Simulation summary

Formula & Space group & System & Method & Result & observed \\
\hline
SrPtAs2O5 & Cmc21 & - & r2SCAN meta-GGA & computed direct gap Eg^dir 2.89 eV & - \\
CsCu2I3 & Cmcm & after r2SCAN+rVV10 structural relaxation & CAM-B3LYP & computed direct gap Eg^dir 6.00 eV & - \\
Rb2PbO2 & P-1 & - & r2SCAN+rVV10 & computed direct gap Eg^dir 2.12 eV; computed E_gap with SO coupling 2.11 eV & - \\
La3Al2CrO9 & P-3m1 & - & HSE06 hybrid DFT & computed direct gap Eg^dir 4.17 eV & - \\
Ce3PuO4Cl4 & P4mm & - & HSE06 hybrid DFT & computed direct gap Eg^dir 2.59 eV & - \\
ZnC2O4 & P21/c & - & HSE06 hybrid DFT & computed direct gap Eg^dir 5.18 eV & - \\
Si4B30As4P & P-1 & - & HSE06 hybrid DFT & computed direct gap Eg^dir 3.48 eV & - \\
sodium niobate (NaNbO3) & R3c & - & HSE06 hybrid DFT & computed direct gap Eg^dir 4.30 eV & NaNbO3 (Pbcm): smallest direct gap 4.45 eV (295 K, spectroscopic ellipsometry) \\
europium(III) fluoride (EuF3) & P-3m1 & - & HSE06 hybrid DFT & computed direct gap Eg^dir 5.15 eV & - \\
C10H28Cl2N2O2S2 & P-1 & - & HSE06 hybrid DFT & computed direct gap Eg^dir 6.19 eV; computed E_gap with SO coupling 6.12 eV & - \\
Rb2PdI2Cl4 & I4/mmm & - & HSE06 hybrid DFT & computed direct gap Eg^dir 1.57 eV; computed E_gap with SO coupling 1.10 eV; computed minimum vertical band gap in the presence of SOC 1.44 eV & - \\
Mg2TiTa2O8 & C2/c & - & HSE06 hybrid DFT & computed direct gap Eg^dir 1.49 eV; computed E_gap with SO coupling 1.40 eV & - \\
YbZr(PO4)2 & C2 & - & HSE06 hybrid DFT & computed direct gap Eg^dir 0.48 eV & - \\
Y2OS2 & P21/c & - & HSE06 hybrid DFT & computed direct gap Eg^dir 3.67 eV; computed E_gap with SO coupling 3.55 eV & - \\
BaZr(PO4)2 & P-3 & - & HSE06 hybrid DFT & computed direct gap Eg^dir 6.28 eV; computed E_gap with SO coupling 6.22 eV & - \\
Pb2(HF2)F3 & Cmcm & - & r2SCAN+rVV10 & computed direct gap Eg^dir 4.59 eV; computed E_gap with SO coupling 4.15 eV & - \\
C13H14FNO6 & P-1 & - & HSE06 hybrid DFT & computed direct gap Eg^dir 3.62 eV; computed E_gap with SO coupling 3.60 eV & - \\
RbYBe2F8 & C2/m & - & HSE06 hybrid DFT & computed direct gap Eg^dir 8.88 eV; computed E_gap with SO coupling 8.87 eV & - \\
aluminum antimonate (AlSbO4) & Cmm2 & - & HSE06 hybrid DFT & computed direct gap Eg^dir 1.35 eV; mass density 5.79 g/cm³; formation energy ΔEcp relative to the most competing phases 24 meV per atom & - \\
Rb2LaBiTe4 & P2/m & - & HSE06 hybrid DFT & computed direct gap Eg^dir 2.22 eV; computed E_gap with SO coupling 1.40 eV; computed minimum vertical band gap in the presence of SOC 1.55 eV & - \\
HfMoCl8 & P2 & - & r2SCAN+U+rVV10 & computed direct gap Eg^dir 1.31 eV & - \\
SrO & P63/mmc & - & HSE06 hybrid DFT & computed direct gap Eg^dir 4.03 eV; computed E_gap with SO coupling 4.03 eV; mass density 4.26 g/cm³; formation energy ΔEcp relative to the most competing phases 63 meV per atom & SrO (Fm-3m): band gap 5.77 eV; SrO (NaCl type, Fm-3m): smallest direct gap 5.79 eV (single crystal, 2 K, direct gap at X point); SrO (cubic, Fm-3m): density 5.05 g/cm³ \\
VAt2 & P-3m1 & - & r2SCAN+rVV10 & computed direct gap Eg^dir 2.02 eV; computed E_gap with SO coupling 1.72 eV & - \\
calcium titanate (CaTiO3) & Cmcm & - & GW (G0W0 from r2SCAN) & computed direct gap Eg^dir 3.99 eV; QP weight at the VBM 0.74; CBM quasiparticle weight Z 0.75 & CaTiO3 (orthorhombic perovskite, Pnma): smallest direct gap 3.5 eV (Gamma-Gamma, approximate) \\